First-principles data

According to r2SCAN+U, trigonal CoPtF6 (P-31c, No. 163) has a B/G of 2.07, a longitudinal sound velocity of 3.95 km s⁻¹, a transverse sound velocity of 2.14 km s⁻¹, an average elastic wave velocity vm of 2.39 km s⁻¹, a Debye temperature TD of 311 K and an amorphous limit of the lattice thermal conductivity of 0.87 W/mK.
According to r2SCAN+SOC, n-type carriers in monoclinic Sr6Mg7H26 (C2/m, No. 12) has a Seebeck coefficient (1e+18 cm⁻³ doping, 300 K) of -566 μV K⁻¹, a Seebeck coefficient (1e+19 cm⁻³ doping, 300 K) of -369 μV K⁻¹, a Seebeck coefficient (1e+20 cm⁻³ doping, 300 K) of -177 μV K⁻¹ and a Seebeck coefficient (1e+21 cm⁻³ doping, 300 K) of -23 μV K⁻¹.
According to DFT-PBEsol, hexagonal Nb3MnSi2Sn2 (P-6m2, No. 187) has an electronic density of states near the Fermi level (within about 0.4 eV) of 0.506 states/eV per atom, a spin polarization near the Fermi level of -8.79 % and a maximum local spin moment of 1.763 Bohr magnetons.
At the DFT-HSE06 level, n-type carriers in trigonal neodymium oxyselenide (Nd2O2Se) (P-3m1, No. 164) shows a Seebeck coefficient (1e+18 cm⁻³ doping, 600 K) of -578 μV K⁻¹, a Seebeck coefficient (1e+19 cm⁻³ doping, 600 K) of -381 μV K⁻¹, a Seebeck coefficient (1e+20 cm⁻³ doping, 600 K) of -193 μV K⁻¹ and a Seebeck coefficient (1e+21 cm⁻³ doping, 600 K) of -63 μV K⁻¹.
According to Stillinger-Weber (force field), trigonal Cd2SSe (P3m1, No. 156) has an average volume per atom of 26 Å3/atom.
At the DFT-HSE06 level, the S 2p3/2 core level of 3R beta-CuSCN (R3m) shows a binding energy with respect to the top of the valence band of 163.08 eV.
At the DFT-r2SCAN level, quadruple perovskite SrCu3Sn4O12 shows a bulk elastic modulus of 199 GPa.
At the r2SCAN+U level, MgCoSi2O6 (Pbca) shows a nearest-neighbour Si–O distance of 1.60 Å, a nearest-neighbour Co–O distance of 2.00 Å and a nearest-neighbour Mg–O distance of 2.03 Å.
According to Slack's formula on r2SCAN's elastic constants, monoclinic KNbO2(SeO4)·H2O (P21/c, No. 14) has a Slack-model lattice thermal conductivity κL at room temperature of 0.6 W/mK.
According to r2SCAN+rVV10, a Pm-3m Ti3InN(100)/Fm-3m SrO(100) stack (remark: this method failed a lab check: work of separation) has a work of separation of 1.12 J m-2.
At the DFT-r2SCAN level, Nb2RuPtSn2 (I-42d) (remark: signs depend on the cell's orientation) shows a piezoelectric stress coefficient e14 of 1.03 C/m² and a piezoelectric stress coefficient e36 of 1.16 C/m².
At the DFT-r2SCAN level, orthorhombic ZrTaRh2 (Amm2, No. 38) shows a formation energy of -0.7 eV/atom.
At the DFT-r2SCAN level, the (0001) surface of Ir2Rh (P-3m1) (6.6 Å film) shows an electronic density of states near the Fermi level (within about 0.2 eV) of 1.337 states/eV per atom.
According to DFT-r2SCAN, tetragonal Ba2SrIn2O6 (I4/mmm, No. 139) has a root-mean-square displacement of oxygen along the c axis at 298 K of 0.124 Å and a r.m.s. amplitude of thermal vibration of O transverse to the c-axis at T = 298 K of 0.109 Å.
According to DFT-r2SCAN, tetragonal Ta8Nb21 (I4/m, No. 87) has a calculated electronic band gap Eg with SOC included of 0.00 eV.
At the r2SCAN+rVV10 level, orthorhombic CmSeI (Pmmn, No. 59) shows a hole effective mass along the b axis of 0.30 m_e, an a-axis hole effective mass of 1.3 m_e and a mh* along c of 3.3 m_e.
At the DFT-r2SCAN level, tetragonal Sc6AgGa2 (P42/mnm, No. 136) shows a density of states at the Fermi energy of 0.82 per eV per atom.
According to BEEF-vdW, monoclinic lithium trihydrogen selenite (Li(H2SeO3)(HSeO3)) (Pc, No. 7) has an average volume per atom of 12 Å3/atom. In experiments on Li(H2SeO3)(HSeO3) (Pc), the volume is 10.77 Å³/atom (diffraction).
At the vdW-DF2 level, MAX-phase Ti2AlN shows an effective isotropic shear modulus μ of 106 GPa, a Young's modulus (isotropic average) of 254 GPa, a Poisson coefficient ν in the isotropic approximation of 0.198, an elastic tensor component C11 of 275 GPa, an elastic tensor component C12 of 59.8 GPa and an elastic tensor component C13 of 82.7 GPa. When Ti2AlN (P63/mmc) is measured, the shear modulus is 124 GPa (MAX phase, hexagonal), the Young's modulus is 277 GPa (ultrasonic pulse echo) and the Poisson's ratio is 0.18 (MAX phase, hexagonal).
At the r2SCAN+U level, rhombohedral CuNi2GeO6 (R3, No. 146) shows a logarithmic volume derivative of the magnetic moment of 0.66 and a K of 208 GPa.
At the DFT-r2SCAN level, amorphous Si0.69La0.25Sr0.06O1.024N0.527 (remark: a learned potential made the glass) shows a form. energy of -2.480 eV/atom.
According to DFT-r2SCAN, orthorhombic Ca2AgAu2 (Immm, No. 71) has a Vzz at the Ca nucleus of -1.20 ×10²¹ V/m², an asymmetry parameter of the electric field gradient at Ca of 0.69, an absolute value of the nuclear quadrupole coupling constant of calcium of 1.19 MHz, a highest zero-field quadrupole resonance frequency of the Ca nuclei of 0.241 MHz, a Vzz at the Ag nucleus of 12.4 ×10²¹ V/m² and an asymmetry parameter of the electric field gradient at Ag of 0.31.
At the M06-SX level, zinc-blende boron phosphide shows a calculated band gap Eg of 1.9 eV. As measured, it has a band gap of 2.1 eV.
According to r2SCAN+rVV10 with HSE06 band edges, Sn substituting for In in monoclinic AgCdInS3 (Cm, No. 8) (remark: further charges may be stable) has a number of unpaired electrons in the +1 charge state of 0.00 and a number of unpaired electrons in the 0 charge state of 1.